crystal & symmetry & system & theory & remark & result & observed \\
\hline
InAlS3 & Cmc21 & - & r²SCAN and r²SCAN+rVV10 & signs depend on the cell's orientation & optical-phonon contribution to the Pockels tensor element r33 -1.39 pm/V; optical-phonon contribution to the Pockels tensor element r23 0.65 pm/V; optical-phonon contribution to the Pockels tensor element r51 0.24 pm/V; optical-phonon contribution to the Pockels tensor element r13 -0.59 pm/V; optical-phonon contribution to the Pockels tensor element r42 0.14 pm/V & - \\
GdCl3·6H2O & P2/c & - & r²SCAN+rVV10 & - & C46 0.8 GPa & - \\
Cs2HgTiS4 & Fddd & - & r²SCAN+rVV10 shifted to the HSE06 gap & - & real part of the refractive index for E ∥ a at 589 nm 2.29; n_b(589 nm) 2.18; refractive index at 589 nm for light polarized along c 2.15 & - \\
CuInAl4S8 & R3m & at 300 K & r2SCAN & - & lattice thermal conductivity 4.8 W/m-K; lattice thermal conductivity κ_l in the absence of isotopic disorder 4.8 W/m-K; lattice thermal conductivity including grain-boundary scattering (100 nm grains) 2.7 W/m-K; lattice thermal diffusivity 2.4 mm²/s; constant-volume heat capacity 1.96 MJ/(m³ K); heat-capacity-weighted relative anharmonic linewidth (% of phonon frequency) 2.1 & - \\
β-KBiSe2 & - & - & BEEF-vdW & - & cell length a 4.352 Å; lattice parameter c 23.405 Å & a = 4.264, c = 23.029 Å (298 K, synchrotron powder diffraction) \\
MgZrRh & P4/nmm & - & r2SCAN & - & electronic density of states at the Fermi level N(E_F) 0.49 per eV per atom & - \\
Zr2TaZn & P4/mmm & - & r2SCAN & - & electronic density of states at the Fermi level N(E_F) 1.01 per eV per atom & - \\
Ca3Pd4 & R-3 & - & r2SCAN & - & σ_abs/V for a small spherical nanoparticle in water at λ = 400–700 nm 28 μm²/μm³; σ_abs/V for a small spherical nanoparticle in water at λ = 700–1350 nm 7.4 μm²/μm³ & - \\
KLi2SbS4 & I-42m & - & PBEsol & - & lowest zone-center optical phonon frequency (negative if imaginary) 82.18 cm-1; ⟨ε_∞⟩ 4.720; n_∞ (orientational average) 2.172; birefringence (n_e − n_o) -0.010 & - \\
Sc2Si3 & Fdd2 & - & r2SCAN & - & mass per unit volume 3.51 g/cm3; energy above the convex hull of competing phases 89 meV atom⁻¹; cohesive energy (E_coh) 5.01 eV/atom; DOS(E_F) 0.33 per eV per atom & - \\
TlCaSbCl6 & P312 & - & B3PW91 & - & calculated minimum direct energy gap 4.559 eV & - \\
Zn6Ga & R-3 & - & r2SCAN & - & intraband plasma frequency 7.11 eV; root mean square (RMS) electron velocity on the Fermi surface 11.1 ×10⁵ m/s; resistivity–mean free path product (ρλ) 11.7 ×10⁻¹⁶ Ω m²; minimum plasma frequency 6.67 eV; ħω_p (max) 7.93 eV; product of bulk resistivity and mean free path (ρ_0λ) along the optimal axis 9.97 ×10⁻¹⁶ Ω m² & - \\
CoPd3Ge4 & Pm & - & r2SCAN & - & zz component of the Co electric-field-gradient tensor in its principal axis system 3.25 ×10²¹ V/m²; η_Q(Co) 0.46; Co quadrupolar coupling constant C_Q (absolute value) 33.0 MHz; highest pure quadrupole resonance frequency of cobalt 6.91 MHz & - \\
Ti3Nb3Au2 & R32 & - & r2SCAN & - & mass per unit volume 9.934 g/cm3; average nearest-neighbor distance ⟨d_NN⟩ 2.638 Å; cell length a 7.260 Å; lattice parameter c 8.968 Å; ⟨d⟩ from the Au site to its 12 NNs 2.879 Å & - \\
Zr2TiNi4As4 & Pm & - & r2SCAN & - & mean Bader charge on zirconium atoms 1.58 e; mean Bader charge on titanium atoms 1.45 e; mean Bader charge on nickel atoms -0.19 e; mean Bader charge on arsenic atoms -0.97 e & - \\
NaCl-type NaBr & - & 1.5 GPa & PBEsol+D3(BJ) & - & volume 23.4 Å^3/atom & NaBr (Fm-3m) at ambient pressure: volume = 26.64 Å³/atom (diffraction) \\